| compound | symmetry | theory | Reuss bulk modulus at 300 K by r2SCAN [GPa] | experimental value |
|---|---|---|---|---|
| zircon-type LuO4P | I4_1/amd | r²SCAN, Reuss's bound at 300 K | 151 | bulk modulus = 169.3 GPa (Hill average of elastic constants measured by Brillouin scattering) |